Simulation summary

Task: estimate the MACE-MPA-0 (machine-learned potential) result for Ba3Al2Se6 [I4/mmm, No. 139].
Answer: formation enthalpy -1.49 eV/atom

Q: What does r2SCAN+rVV10 give for CH4N5Cl [Cc, No. 9]?
A: The formation enthalpy is -0.14 eV/atom.

Q: What does r2SCAN+SOC give for NbW5 [C2/m, No. 12] (remark: doubtful: it includes the strain energy of another functional's geometry)?
A: The formation enthalpy is -0.03 eV/atom.

Q: What does GGA-PBEsol give for rhombohedral double perovskite Ba2BiTaO6?
A: The formation enthalpy is -2.66 eV/atom.

Q: What does PET-OMAD-S (machine-learned potential) give for Ti2Se [P63/mmc, No. 194]?
A: The formation enthalpy is -0.80 eV/atom.

Task: estimate the r²SCAN result for Si3C2Ge [I-4m2, No. 119].
Answer: formation enthalpy 0.14 eV/atom

Q: What does HSE06 give for pyrite-type ruthenium diselenide?
A: The formation enthalpy is -0.66 eV/atom.
In the lab, it shows a formation enthalpy of -175.3 kJ/mol (298 K).

Task: estimate the r²SCAN result for MnP-type iridium monosilicide [Pnma, No. 62].
Answer: formation enthalpy -0.73 eV/atom
Experimentally, IrSi (Pnma) has a formation enthalpy of -0.6612 eV/atom (powder, high-temperature mixing calorimetry).

Q: What does optB86b-vdW give for RuAl2 [Fddd, No. 70] (remark: doubtful: it includes the strain energy of another functional's geometry)?
A: The formation enthalpy is -0.68 eV/atom.

Task: estimate the r²SCAN result for ScMn2 [Fd-3m, No. 227].
Answer: formation enthalpy -0.14 eV/atom

Task: estimate the r²SCAN result for Au3Sb [Pnma, No. 62].
Answer: formation enthalpy 0.05 eV/atom

Q: What does MACE-MPA-0 (machine-learned potential) give for Sc3CoCd [P63/mmc, No. 194]?
A: The formation enthalpy is -0.20 eV/atom.

Q: What does r²SCAN give for Ba3Ag8 [Immm, No. 71]?
A: The formation enthalpy is -0.22 eV/atom.

Task: estimate the r²SCAN result for hexagonal rhenium diboride.
Answer: formation enthalpy -0.46 eV/atom

Q: What does r²SCAN give for Zr2AuZn [I4/mmm, No. 139]?
A: The formation enthalpy is -0.40 eV/atom.

Q: What does r2SCAN+rVV10 give for Ta9NbSeS3 [P4mm, No. 99]?
A: The formation enthalpy is -0.59 eV/atom.

Q: What does HSE06 give for LiNO3 [R-3c]?
A: The formation enthalpy is -0.95 eV/atom.
As measured, LiNO3 (R-3c) has a formation enthalpy of -482.3 kJ/mol, or -0.9997 eV/atom (trigonal, 298 K).

Task: estimate the r2SCAN+SOC result for CaAgGe [P63/mmc, No. 194].
Answer: formation enthalpy -0.45 eV/atom

Q: What does r²SCAN give for V2B [P42/mnm]?
A: The formation enthalpy is -0.18 eV/atom.

Task: estimate the HSE06 result for Hf2Zr2Ni3As8 [P-4m2, No. 115].
Answer: formation enthalpy -0.84 eV/atom

Q: What does PET-OMat-S+D3(BJ) (machine-learned potential) give for AgNaIn2Te4 [I-4, No. 82]?
A: The formation enthalpy is -0.35 eV/atom.

Q: What does GGA-PBEsol give for Cd2OSe [I-42d, No. 122]?
A: The formation enthalpy is -0.75 eV/atom.

Task: estimate the vdW-DF-cx result for TaTi2N3 [P63mc, No. 186] (remark: doubtful: it includes the strain energy of another functional's geometry).
Answer: formation enthalpy -1.27 eV/atom

Q: What does r2SCAN+U give for NaZnCrO4 [I-4]?
A: The formation enthalpy is -1.82 eV/atom.